First-principles data

crystal  symmetry  case  method  result  measured
BaBiBS4  C2/m, monoclinic  -  GGA-PBE  computed smallest direct gap 2.08 eV  band gap = 2.34 eV (experimental value quoted from Geng et al.)
ordered Cd0.5Zn0.5Se  P-3m1, trigonal  same cell size and shape as CdZnTe2  rev-vdW-DF2  ⟨d_NN⟩ 2.618 Å; average distance from the Se site to its 4 nearest neighbors 2.669 Å  -
zinc-blende CdSe  -  +0.8% isotropic strain within the (001) plane  MACE-MPA-0 (machine-learned potential)  strain energy per atom 0.388 meV per atom; ⟨σ_∥⟩ (tension positive) 0.256 GPa  -
RbCdAs3O6  Ama2, orthorhombic  -  r²SCAN  heat of formation -1.39 eV/atom  -
KAsSeS  P1, triclinic  -  rev-vdW-DF2  total magnetic moment per atom 0.00 μ_B/atom  -
TiNb2Re  Fm-3m, cubic  -  r²SCAN, from the Fermi surface  average Drude plasma frequency 7.32 eV  -
Zr3Pt3As4  I-43d  -  r²SCAN+rVV10  crystallographic density D_x 10.47 g/cm³; E_hull (compound itself excluded from the hull) 89 meV per atom; atomization energy per atom 5.86 eV/atom  -
A15 Zr3Hg  -  -  GGA-PBE  crystallographic density D_x 8.98 g/cm³; E_hull (compound itself excluded from the hull) -68 meV per atom; atomization energy per atom 4.88 eV/atom; D(E_F) 0.78 per eV per atom  -
KCuO  Cmcm, orthorhombic  -  r²SCAN  total magnetic moment per atom 0.00 μ_B/atom  -
FeRu3Zn2Si2  I4mm, tetragonal  -  MACE-MPA-0 (machine-learned potential)  lowest zone-center optical phonon frequency (negative if imaginary) 111.4 cm^-1  -
c-BAs  -  +4.5% uniaxial deformation along [111]  SCAN  computed energy gap 1.27 eV  unstrained BAs (zincblende, F-43m): band gap = 1.82 eV
ordered In0.5Al0.5P  P3m1, trigonal  -0.8% isotropic strain within the (0001) plane  GGA-PBEsol  computed lowest direct band-gap energy E_dir 1.541 eV  In0.5Al0.5P (zincblende random alloy, F-43m): smallest direct gap = 2.6 eV (film, low-temperature optical absorption)
AlB2N2P  I-4m2, tetragonal  -2.4% isotropic strain within the (001) plane  GGA-PBEsol  Hill-averaged shear modulus G_H 171.3 GPa; Hill-averaged Young's modulus 416.7 GPa; elastic stiffness coefficient c11 526.2 GPa; elastic stiffness coefficient c12 45.27 GPa; elastic stiffness coefficient c13 150.9 GPa  -
cubic perovskite PbTiO3  -  -  revTPSS  average volume per atom 12.2 A^3/atom  PbTiO3 (P4mm): volume = 12.68 Å³/atom (298 K, diffraction)
HfWN2  P-6m2, hexagonal  -  LDA  lowest zone-center optical phonon frequency (negative if imaginary) 136.4 cm^-1  -
TiTaVC2  R3m  -  GGA-PBEsol  lowest zone-center optical phonon frequency (negative if imaginary) 111.8 cm^-1  -